First-principles data

Experiment gives unstrained Cu3PSe4 (Pmn21) a band gap of 1.35 eV (optical band gap). When Cu3PSe4 (space group Pmn21) (-2% biaxial strain in the (001) plane) is calculated with HSE06, the computed bandgap is 1.20 eV.

We ran PBEsol on BeMg$_3$Se$_2$Te$_2$ (space group Pmm2) and found that its crystallographic density D$_x$ is 3.832 g/cc, its nearest-neighbor distance averaged over all atoms is 2.549 Å, its a-axis lattice constant is 4.158 Å, its length of lattice vector b is 4.210 Å, its cell length c is 12.25 Å and its mean Mg-site bond distance (CN = 4) is 2.659 Å.

When SrRh$_2$Sn$_2$ (space group I4/mmm) is calculated with PBEsol (remark: without LO-TO splitting), the highest optical phonon frequency at Γ is 228 cm^-1.

When Sc$_4$As$_3$Se (space group Pm$\bar{3}$m) is calculated with r²SCAN, the cell volume per atom is 20.4 Å3/atom.